## Ti3NbP5 [P-3m1]
r2SCAN+rVV10 results
formation energy per atom: -1.11 eV per atom

## zinc blende BP [#216]
vdW-DF2 results
remark: without LO-TO splitting
ω_max(Γ): 772 cm⁻¹
measured: highest zone-centre phonon 794 cm⁻¹ (zinc blende, 300 K, Raman scattering)

## hexagonal C2 Cu1 Hf4 In1 [#187]
r2SCAN results
mean Bader basin volume V_Bader of Hf: 13.8 Å³
mean Bader basin volume V_Bader of Cu: 21.0 Å³
mean Bader basin volume V_Bader of In: 27.3 Å³
mean Bader basin volume V_Bader of C: 14.0 Å³

## trigonal Al2 Ba3 O8 Th1 [#164]
r2SCAN shifted to the HSE06 gap results
refractive index in the long-wavelength limit: 1.85
electronic dielectric constant: 3.43
n(589 nm): 1.88
zero-frequency electronic birefringence Δn(0): 0.059
Δn at 589 nm: 0.062
Abbe value: 41

## SrMnAl9 [P63/mmc]
r2SCAN results
abs(CQ) for Mn: 19.8 MHz
highest pure quadrupole resonance frequency of manganese: 5.94 MHz

## Sc3SbTe2 [R-3m]
r2SCAN+rVV10 results
ρ: 5.60 g/cm³
energy above the convex hull of competing phases: -1 meV atom⁻¹
cohesive energy Ec: 4.72 eV per atom
DOS at the Fermi level: 0.50 per eV per atom

## LaCoGe2 [Cmmm]
r2SCAN results
4s orbital population per Ge atom (occupied states): 1.4
occupied Ge 4s band center relative to the Fermi level: -8.82 eV
4p orbital population per Ge atom (occupied states): 2.8
occupied Ge 4p band center relative to the Fermi level: -3.08 eV

## trigonal K2 Mg2 O7 Si2 [#162]
r2SCAN results
calculated band gap: 6.08 eV

## monoclinic Cr2 O8 Sn1 Tl1 [#12]
r2SCAN+U results
ρλ along the worst axis: 186 ×10⁻¹⁶ Ω m²
charge-current spin polarization Pj: 100 %

## Bi3CuS5 [C2/m]
HSE06+SOC results
undoped σ/τ along the least conducting axis at 300 K: 0.00045 ×10¹⁸ per Ω m s
undoped σ/τ along the least conducting axis at 600 K: 0.027 ×10¹⁸ per Ω m s
undoped σ/τ along the least conducting axis at 900 K: 0.11 ×10¹⁸ per Ω m s

## orthorhombic Hg2 O3 Te1 [#28]
r2SCAN and r2SCAN+rVV10 results
largest electronic linear electro-optic coefficient r^el: 2.05 pm/V

## monoclinic La₂SiO₅(100) with a cubic Nb₃Au(100) overlayer
r2SCAN+rVV10 results
remark: this method failed a lab check: work of separation
separation work: 1.96 J/m²

## cubic Mg1 Se4 Zn3 [#215], Se self-interstitial
r2SCAN with HSE06 band edges results
remark: further charges may be stable
ε(2+/0) − Ev: 0.40 eV
Ec − ε(2+/0): 2.24 eV

## B1 LaSe
r2SCAN results
ρ(300 K): 23.0 micro-ohm cm
measured: resistivity 50 μΩ cm (NaCl type)

## Zr on an In₂AsP(110) substrate
r2SCAN with HSE06 band edges results
remark: this method failed a lab check: a barrier's change between two contacts on one III–V crystal; this method failed a lab check: a barrier's change between two nitrides or other such compounds on Si or Ge
φBn: -0.01 eV
φBp: 0.76 eV

## La5Si4 [P41212]
r2SCAN results
Wulff-shape surface energy Σγ_hkl A_hkl/ΣA_hkl: 0.94 J/m²
dominant facet family's share of the equilibrium crystal shape (ECS) area: 35 %
degree of flatness of the equilibrium particle shape: 1.05
elongation of the equilibrium morphology: 1
sphericity of the equilibrium crystal shape: 0.97
E_f of a 5 nm nanoparticle: -0.560 eV per atom

## hexagonal Ir3 Zn1 [#187], (112̄0) face, t_film = 5.4 Å
HSE06 results
average DOS within approximately ±0.2 eV of the Fermi level: 0.546 states/eV per atom

## tetragonal Ga2 Sb1 Se4 [#126]
r2SCAN+rVV10 results
normalized first moment of the occupied Sb 5p projected density of states about the VBM: -2.82 eV
4p orbital population per Se atom (occupied states): 4.4
normalized first moment of the occupied Se 4p projected density of states about the VBM: -2.47 eV

## Mo2AlC MAX phase [P63/mmc]
r2SCAN results
net spin moment: 0.00 μ_B/atom

## WS2 [P63/mmc], K migration by the interstitial mechanism, bulk 2H, charge +1
HSE06 results
remark: r2SCAN's barrier changed by -0.36 eV from the smaller supercell to the larger, so it may not be converged in the cell's size
ΔEm for migration in the (0 0 1) plane: 1.47 eV

## monoclinic Se8 V3 W1 [#8], at 300 kelvin
r2SCAN+rVV10 results
cubic anharmonic force as a percentage of the harmonic force at classical thermal displacements: 14
four-phonon scattering as a percentage of all scattering of heat-carrying phonons: 3
tunnelling contribution as a percentage of thermal conductivity: 1

## WMo3Si8 [P4/mmm]
r2SCAN results
volume per atom: 13.4 Å³ per atom

## CdP2 [Pna21]
PET-OMat-S+D3(BJ) (machine-learned potential) results
volume per atom: 23.0 Å³ per atom
measured: volume 23.07 Å³/atom (diffraction)

## tetragonal Cr1 Mo1 Nb6 [#139]
r2SCAN results
principal component of the electric field gradient at the molybdenum site: -3.21 ×10²¹ V/m²
EFG asymmetry parameter η at the Mo site: 0.00
abs(CQ) for Mo: 1.71 MHz
highest pure quadrupole resonance frequency of molybdenum: 0.513 MHz
principal component of the electric field gradient at the chromium site: 0.41 ×10²¹ V/m²
EFG asymmetry parameter η at the Cr site: 0.00

## monoclinic Mo1 Ta6 [#12]
r2SCAN results
principal component of the electric field gradient at the molybdenum site: 1.55 ×10²¹ V/m²
EFG asymmetry parameter η at the Mo site: 0.46
abs(CQ) for Mo: 0.827 MHz
highest pure quadrupole resonance frequency of molybdenum: 0.239 MHz

## tetragonal CaGeN₂(001) with a rhombohedral Zr₃O(101̄1) overlayer
r2SCAN+rVV10 results
shortest nearest-neighbor distance across the interface: 1.99 angstrom
interface dipole (ID): 0.77 eV

## tetragonal Ga1 Pt8 [#139]
HSE06 results
remark: doubtful: it includes the strain energy of another functional's geometry
formation energy per atom: -0.27 eV per atom

## HfZr3NbN5 [Imm2]
SevenNet-l3i5 (machine-learned potential) results
formation energy per atom: -1.58 eV per atom

## NbCoNiAl [F-43m]
WC results
average DOS within approximately ±0.4 eV of the Fermi level: 0.936 states/eV per atom
spin polarization near the Fermi level: -14.48 %

## trigonal Li2 Se2 Sr1 [#164]
r2SCAN results
me*: 0.62 m0

## KSbB2O6 [Cc]
r2SCAN results
2p orbital population per B atom (occupied states): 1.1
normalized first moment of the occupied B 2p projected density of states about the VBM: -4.73 eV
2p orbital population per O atom (occupied states): 5.0
normalized first moment of the occupied O 2p projected density of states about the VBM: -2.74 eV

## cubic Cr1 Ni16 O32 Si7 [#215]
r2SCAN+U results
ρ: 5.35 g/cm³
energy above the convex hull of competing phases: 5 meV atom⁻¹